Computed values

With hybrid DFT (HSE06), we obtain for rhombohedral molybdenum(IV) sulfide a calculated band gap of 1.42 eV.

With DFT (r2SCAN), we obtain for L21 Pd2HfAl a magnetic moment of 0.00 μB/atom.

With DFT (LDA), we obtain for a neutral Mo-on-S antisite (site 3 of 3) in WMoS3Te (P3m1) (24-atom cell) a net spin moment of the cell of 2 μB and a largest spin moment on one atom of 1.294 μB.

Calculations on O substituting for N in aluminium nitride with HSE06's form, relaxed yield a defect's donor level in the relaxed hybrid, below the conduction-band bottom of 0.72 eV, a defect's acceptor level in the relaxed hybrid, above the valence-band top of 5.68 eV and a defect's deepest level in the relaxed hybrid, from the nearer band edge of 0.72 eV.

With PBE, we obtain for the VN electrode on 2.1-nm-thick HfO2 and 0.7-nm-thick SiO2 with 1 Al and 2 Zr atoms in the capping plane plus 3 oxygen-plane and 4 contact-plane vacancies a threshold voltage of 0.348 V, a log10 of the gate leakage of -5.52 A/cm², a channel charge of 4.94 10¹²/cm², an effective work function of 4.56 eV and a work of separation of 7.77 J/m².

With DFT-PBEsol, we obtain for Ga2AlP3 (I-4m2) an elastic Debye temperature of 458.0 K.

With DFT (r2SCAN), we obtain for orthorhombic BaH2TeO2F4 (Pmn21, No. 31) (remark: without LO-TO splitting) a highest zone-center phonon of 3549 cm-1.

As measured, Ni3Sn (Pm-3m) has a volume of 13.03 Å³/atom (diffraction). Calculations on L12 Ni3Sn (Pm-3m, No. 221) with DFT-PBEsol yield a volume of 12.4 Å³/atom.

With HSE06@PBE, we obtain for hexagonal ordered Ge1.5Si1.5N4 (P-6, No. 174) (-1% biaxial strain in the (0001) plane) a calculated band gap of 4.89 eV.

Calculations on orthorhombic cobaltous hydroxide (Fdd2, No. 43) (double counting: following, kelvin: 600) with PBEsol+DMFT at 600 K yield a magnetic ions' share of the states at the poorer edge of the gap by DMFT, taken as 0 if there is no gap or a wide band sets it of 0.0 % and a mean lasting moment of the Co atoms by DMFT of 2.9 μB.

In the lab, Nb (Im-3m) at ambient pressure shows a plasma energy of 7.21 eV (from infrared Drude fit, optical) and a product of resistivity and mean free path of 3.7 10⁻¹⁶ Ω m² (the empirical constant of Goodman and Kuhn). Calculations on Nb (Im-3m) (at 10 GPa) with DFT-PBEsol yield a density of states within about 0.2 eV of the Fermi level of 1.389 states/eV per atom, a mean Fermi velocity of 6.043 10⁵ m/s, a Drude plasma energy (mean over directions) of 9.899 eV and a resistivity times mean free path, ρλ (mean over directions) of 3.677 10⁻¹⁶ Ω m².

With DFT-PBE, we obtain for wurtzite-derived BeCN2 a formation energy of -0.36 eV/atom.